First-principles data

Task: estimate the PBEsol result for CdZn3Pb2O8 (#166).
Answer: lowest optical phonon at the zone centre (negative if imaginary) 82.34 cm⁻¹

Task: estimate the r²SCAN+rVV10 result for Pm-3m CuAu3(100) on I4/mmm Cs2HgO2(001) (remark: this method failed a lab check: work of separation).
Answer: work of separation 0.41 J/m²

Task: estimate the r²SCAN result for SrAgSn2 (Cmcm).
Answer: electrons per atom (filled shells, Ag 4d) 9.8, band centre from the Fermi level (filled shells, Ag 4d) -5.19 eV, electrons per atom (filled shells, Sn 5s) 1.6, band centre from the Fermi level (filled shells, Sn 5s) -7.28 eV, electrons per atom (filled shells, Sn 5p) 3.1 and band centre from the Fermi level (filled shells, Sn 5p) -2.64 eV

When ZrCo2 (Fd-3m) is measured, the formation enthalpy is -107 kJ/mol (298 K, direct synthesis calorimetry).
Task: estimate the r²SCAN0 result for C15 ZrCo2 (Fd-3m).
Answer: energy of formation -0.23 eV/atom

Q: What does SCAN+rVV10 give for ScAgS2 (#156)?
A: The volume is 20.6 Å³/atom.

Measurements on BaTe (Fm-3m) find a volume of 42.62 Å³/atom (diffraction).
Q: What does LAK give for NaCl-type BaTe?
A: The volume is 45.8 Å³/atom.

As measured, unstrained AlAsO4 (trigonal, P3121) has a refractive index of 1.596 (at 589.6 nm).
Q: What does HSE06+BSE give for AlAsO4 (#20) (-1% (001) biaxial strain)?
A: The binding energy of the lowest direct exciton is 1.750 eV and the refractive index at 589 nm with excitons is 1.627.

Q: What does HSE06 with spin–orbit coupling give for free holes in CaSn2Se3 (#71)?
A: The highest power factor over relaxation time (300 K) is 19 ×10¹⁰ W/(m K² s), the highest power factor over relaxation time (600 K) is 43 ×10¹⁰ W/(m K² s) and the highest power factor over relaxation time (900 K) is 67 ×10¹⁰ W/(m K² s).

Task: estimate the r²SCAN result for the Mössbauer hyperfine parameters of 99Ru in ZrTa3Ru4 (#47).
Answer: mean isomer shift against Ru metal 0.00 mm/s

Q: What does r²SCAN give for VPt3 (Pm-3m) (remark: without LO-TO splitting)?
A: The top optical phonon is 187 cm-1.

Q: What does r²SCAN+U+rVV10 shifted to the HSE06 gap give for Rb2MnSnBr6 (#225)?
A: The onset of direct absorption at 10 per μm is 3.38 eV, the direct absorption at 589 nm is 0.00 per μm and the efficiency of an ideal solar cell 0.5 μm thick by direct absorption is 4.7 %.

Task: estimate the r²SCAN result for Hf3Rh2Pd (Cmmm).
Answer: calculated band gap 0.00 eV

Task: estimate the r²SCAN+rVV10 result for Cs3La2NpSe6 (C2/m).
Answer: electron density of states mass 1.1 m_e, effective density of conduction states at 300 K 3.1e+19 per cm³, distance to the next conduction band of its spin 0.01 eV, hole mass 11 m_e, hole density of states mass 7.4 m_e and effective density of valence states at 300 K 5.1e+20 per cm³

Task: estimate the r²SCAN+rVV10 result for RuBrCl3 (#12).
Answer: distance to the next valence band of its spin 0.00 eV

Q: What does r²SCAN give for CsMo3Se3 (P63/m)?
A: The net moment is 0.00 μB/atom.

Task: estimate the r²SCAN result for Mg14CoVO16 (#47).
Answer: Neel temperature 94 K, mean field temperature 229 K, Curie Weiss temperature -200 K, magnon bandwidth 44 meV and fastest magnon speed 23 km/s

Task: estimate the r²SCAN+rVV10 shifted to the HSE06 gap result for TlCuPaTe3 (#63).
Answer: refractive index at long wavelengths 2.93, electronic permittivity 8.61, refractive index at 589 nm 3.30, birefringence at long wavelengths 0.168, birefringence at 589 nm 0.260 and onset of direct absorption at 1 per μm 1.93 eV

Q: What does r²SCAN+U shifted to the HSE06 gap give for A-site-ordered perovskite DyCu3Fe4O12?
A: The direct absorption at 589 nm is 3.3 per μm and the efficiency of an ideal solar cell 0.5 μm thick by direct absorption is 21.3 %.

Task: estimate the r²SCAN result for the (0001) Li2HfNb6O11 surface (#164).
Answer: surface energy 1.72 J/m2

Q: What does HSE06 give for RbScMnCl6 (#149)?
A: The lowest optical phonon at the zone centre (negative if imaginary) is 54.79 cm⁻¹.

Task: estimate the HSE06 result for GeI2 (#166).
Answer: electronic permittivity 6.78, refractive index 2.60, birefringence 0.552, reflectance below the gap 0.198 and electronic polarisability 16.8 Å³ per formula unit

Task: estimate the r²SCAN with spin–orbit coupling result for free holes in Na3SbO4 (#13) (remark: The holes are so heavy that they may hop rather than move in bands, which the calculation assumes).
Answer: Seebeck coefficient at 300 K (doping 1e+18 per cm³) 820 μV/K, Seebeck coefficient at 300 K (doping 1e+19 per cm³) 622 μV/K, Seebeck coefficient at 300 K (doping 1e+20 per cm³) 423 μV/K and Seebeck coefficient at 300 K (doping 1e+21 per cm³) 224 μV/K

Q: What does r²SCAN+rVV10 give for Ba2MnInSe5 (#36)?
A: The states at the Fermi level is 0.29 per eV per atom.

Task: estimate the r²SCAN+U result for NiSbF5 (#2).
Answer: net moment 0.00 μB/atom